Computed values

[r2SCAN + spin-orbit coupling] C8H10O4 (P-1): spin splitting of the valence band = 0.00 meV, valence-band linear Rashba/Dresselhaus spin-splitting coefficient = 0.00 eV Å, CB spin splitting = 0.00 meV, spin-splitting parameter α of the conduction band = 0.00 eV Å
[r2SCAN+rVV10] AgCuAs2Se4 (Fmm2): resistivity–mean free path product along the worst axis = 146 ×10⁻¹⁶ Ω m²
[r²SCAN] Sc6HfIn (P4/mmm): electric field gradient Vzz at Hf = 0.46 ×10²¹ V/m², electric field gradient asymmetry η at the hafnium nucleus = 0.00, Hf NQCC (absolute value) = 37.4 MHz, Hf NQR frequency ν_NQR (highest line) = 8.02 MHz, electric field gradient Vzz at In = 6.54 ×10²¹ V/m², electric field gradient asymmetry η at the indium nucleus = 0.00
[rigid-ion Morse (force field)] rutile SnO2 (P42/mnm), -3.6% biaxial strain in the (100) plane: frequency of the lowest Γ-point optical mode (negative values denote imaginary frequencies) = 174.0 cm^-1
[r²SCAN] Er2B2O5Cl2 (Pbam): cell volume per atom = 17.6 A^3/atom; vs experiment: volume 17.85 Å³/atom (diffraction)
[r²SCAN] TaRuSi (P-62m): mean imaginary dielectric constant ε₂ due to interband transitions at wavelengths of 800 to 2500 nm = 36
[r²SCAN] diyttrium trisulfide (Y2S3) (P-3m1): frequency of the lowest Γ-point optical mode (negative values denote imaginary frequencies) = 91.40 cm^-1, direction-averaged optical dielectric constant = 6.303, isotropically averaged refractive index n(λ → ∞) = 2.511; vs experiment: Y2S3 (P21/m): refractive index 2.61 (at 589 nm)
[PBEsol] ordered Cd0.4Zn0.6S0.6Se0.4 (R3m): CBM effective mass = 0.11 m0
[r2SCAN+rVV10] Ba4Ga4SnSe12 (P-421c) (remark: without LO-TO splitting): top zone-centre optical mode = 285 cm^-1
[r²SCAN] CaCoO3 (Pnma): density = 4.86 g/cm³, E_compound − E_competing phases = 73 meV/atom, cohesive energy (E_coh) = 5.02 eV atom⁻¹
[r2SCAN+rVV10] SiC(110) (F-43m)/monoclinic Nb2O5(100) interface: work of separation W_sep = 2.29 J m⁻², shortest nearest-neighbor distance across the interface = 1.43 angstrom, interface dipole Δ = -0.163 eV
[r²SCAN] CrCoIrAl (F-43m): bulk modulus = 228 GPa
[r²SCAN] wurtzite gallium monoarsenide, T/K = 600: cubic anharmonicity of the forces at classical thermal amplitudes as a percentage of the harmonic term = 23, percent of heat-carrying phonon scattering due to four-phonon processes = 18, Wigner coherence term as a percentage of total κL = 0.00
[r2SCAN+U] CoGaCrO4 (P4122), T/K = 600: phonon frequency below which 50% of the heat is carried for a grain size of 100 nm = 90 cm^-1, phonon frequency below which 90% of the heat is carried for a grain size of 100 nm = 187 cm^-1
[r²SCAN] Fe3Co (P4/nmm): mean Bader charge on iron atoms = 0.09 e, mean Bader charge on cobalt atoms = -0.26 e
[HSE06] CaInCr2O8 (I-4m2): largest absolute integrated magnetization in any Cr atomic sphere = 0.77 Bohr magnetons
[HSE06] Eu3Cu2Zn2P4 (P-3m1): electronic DOS in a window of about ±0.4 eV centered on the Fermi energy = 0.072 states/eV per atom, near-EF spin polarization = 88.56 %, max. atomic spin moment ms = 6.928 Bohr magnetons
[r2SCAN+rVV10] HfGeS3 (Pnma), at 600 K: phonon frequency below which 50% of the heat is carried for a grain size of 100 nm = 63 cm^-1, phonon frequency below which 90% of the heat is carried for a grain size of 100 nm = 118 cm^-1
[r²SCAN] FeCuSb (P4/nmm): volume magnetization μ0M = 0.63 T, spin polarization P at the Fermi energy = -22 %; vs experiment: saturation moment per atom 0.5667 μB (polycrystal, 2 K, SQUID magnetometry)
[r²SCAN] CaMnPdGe2 (I-4m2): volume scaling exponent of the magnetic moment = 0.49, bulk modulus of elasticity = 85.5 GPa
[r²SCAN] (111) spinel trinickel tetrasulfide surface, outermost layer Ni, subsurface Ni and 3 S and, on the other side, outermost layer Ni, subsurface 3 S: avg. surface energy γs = 0.89 J m⁻², tensile surface stress averaged over both faces and all in-plane directions = -0.4 N/m
[r²SCAN] IrPt2 (P-3m1): resistivity–mean free path product along the worst axis = 4.70 ×10⁻¹⁶ Ω m²
[PBEsol] BaSrGeTe5 (P1): formation enthalpy = -0.82 eV atom⁻¹
[r²SCAN] Sr2RhAu3Ge4 (P-4m2): L* (CIELAB colour) = 78, redness (a*) = 5, CIELAB b* = 11, CIE 1976 a,b chroma = 12